Calculated properties

Formula  Symmetry  Case  Functional  Remark  Result  measured
Ge8Si7C  R3m  -  PBEsol  -  formation energy 0.18 eV atom⁻¹  -
LaY7O12  C2/c  -  r2SCAN  -  Fröhlich polaron constant α of conduction electrons 2.13; electron-polaron binding energy Eb 153 meV; electron polaron effective mass 0.95 m₀; average LO phonon energy 70 meV  -
Ba2ZnTeO6  Fm-3m  -  r2SCAN  -  averaged Ba self-IFC 124 N/m; averaged Zn self-IFC 96 N/m; averaged Te self-IFC 695 N/m; averaged O self-IFC 170 N/m  -
Ni3Cu2Zn2  C2/m  -  r2SCAN  -  average Bader volume of Ni 11.5 Å3; average Bader volume of Cu 11.6 Å3; average Bader volume of Zn 11.1 Å3  -
antifluorite K2PtCl6  -  Li at an interstitial site (Li(i))  r²SCAN+rVV10 with HSE06 band edges  further charges may be stable  ZPL position for hole capture by a center of charge 0 2.14 eV; reorganisation energy λ for hole capture by a centre of charge 0 0.87 eV; mean phonon energy ħω for hole capture at q = 0 30 meV; lower-bound estimate of the Huang–Rhys parameter S for hole trapping in charge state 0 29.2; classical activation barrier to radiationless hole capture at a centre of charge 0 0.46 eV; peak emission energy Eem for hole capture at charge 0 (if radiative) 1.27 eV  -
K2ThGeTe4  P2/m  -  r²SCAN+rVV10  -  occupation n_3p per K atom 6.0; occupied K 3p band center relative to the valence band maximum -13.78 eV; occupation n_6d per Th atom 2.4; occupation n_5f per Th atom 0.6; occupied Th 5f band center relative to the valence band maximum -1.00 eV; occupation n_4s per Ge atom 1.9  -
La2YSb2  P4/mbm  -  r2SCAN  -  net magnetic moment μ 0.16 Bohr magnetons per atom  -
LuPdZn  P-62m  -  r2SCAN  -  elastic tensor component C11 144 GPa; elastic tensor component C12 83.2 GPa; elastic tensor component C13 93.5 GPa; elastic tensor component C33 116 GPa; elastic tensor component C44 32.1 GPa  -
RbAg2VCl8  P-1  -  r²SCAN+rVV10  -  electron band mass 4.50 m₀  -
C4H12CaO10  P-1  holes  r²SCAN+SOC  The holes are so heavy that they may hop rather than move in bands, which the calculation assumes  thermoelectric power at 600 K and a carrier density of 1e+18 cm⁻³ 738 uV/K; thermoelectric power at 600 K and a carrier density of 1e+19 cm⁻³ 540 uV/K; thermoelectric power at 600 K and a carrier density of 1e+20 cm⁻³ 341 uV/K; thermoelectric power at 600 K and a carrier density of 1e+21 cm⁻³ 137 uV/K  -
Li2RuO3  C2/c  -  HSE06  -  calculated E_gap 1.70 eV  Li2RuO3 (monoclinic dimerized honeycomb (valence bond crystal), P21/m): band gap = 0.11 eV (single crystal, 300 K, infrared reflectance with Tauc-Lorentz fit)
HoRhGe  Pnma  -  r2SCAN  -  shear modulus of elasticity 60.8 GPa; Young's modulus 158 GPa; negative ratio of transverse to axial strain 0.30; density 10.3 g/cm^3; bulk modulus (K) 132 GPa; universal anisotropy index A^U 0.35  -
Mg2Ru5SiB2  P4/mbm  -  r2SCAN  -  volume per atom 12.4 Å3/atom  -
Ti4GaGe7  C2  Al at the Ge position (Al(Ge)) (site 1 of 5), 1/28 substitution  r2SCAN  -  lattice constant a 5.182 Å; b-axis lattice constant 5.184 Å; c lattice constant 14.48 Å; ⟨d⟩ from the doped site to its 12 NNs 2.847 Å; change in cell volume per atom 0.023 %  -
Sr2Mg2Ga  C2/c  -  r2SCAN  -  volume per atom 31.0 Å3/atom  -
h-BN-type ZnO  -  -  r2SCAN  -  energy spacing of the two uppermost valence bands 0.00 eV  -
pyrochlore iridate Y2Ir2O7  -  dilute Al dopant  r2SCAN  it replaces Ir; with a chemical potential of -0.79 eV for the replaced atom  solution enthalpy referenced to the pure solute element -6.36 eV  -
SrB6  Pm-3m  electrons  HSE06+SOC  -  maximum S²σ/τ at 300 K 6.9 ×10¹⁰ W/(m K² s); maximum S²σ/τ at 600 K 19 ×10¹⁰ W/(m K² s); maximum S²σ/τ at 900 K 34 ×10¹⁰ W/(m K² s)  -
Sc on GaAs(110)  -  -  r2SCAN  -  γ_int -2.79 J/m2  -
In0.8125Al0.1875As0.375P0.625/InP on InP(001)  -  -  HSE06+SOC  -  conduction band offset of InP with respect to In0.8125Al0.1875As0.375P0.625 -0.078 eV; valence band offset of In0.8125Al0.1875As0.375P0.625 with respect to InP 0.097 eV; calculated band gap Eg of In0.8125Al0.1875As0.375P0.625 1.365 eV; calculated band gap Eg of InP 1.384 eV  -
GaInAl2N4  C2/m  +1.5% strain along the [001] axis, no transverse cell relaxation  HSE06  -  calculated lowest direct bandgap 3.495 eV; E(ε) − E(0) 2.736 meV atom⁻¹; stress along the uniaxial loading direction (positive for tension) 6.044 GPa  -
NbMoMn3P5  Pnnm  -  r²SCAN+rVV10  -  volume per atom 14.5 Å3/atom  -
RaPb4S5  Immm  -  r²SCAN+rVV10  -  electron mass parallel to the a-axis 0.26 m₀; electron effective mass along the b axis 0.39 m₀; electron effective mass me* along the c direction 1.3 m₀  -
Sr4Nb2O9  P1  -  r2SCAN  -  energy above the ground-state hull 87 meV atom⁻¹; E_coh 6.14 eV atom⁻¹; density 4.67 g/cm^3  -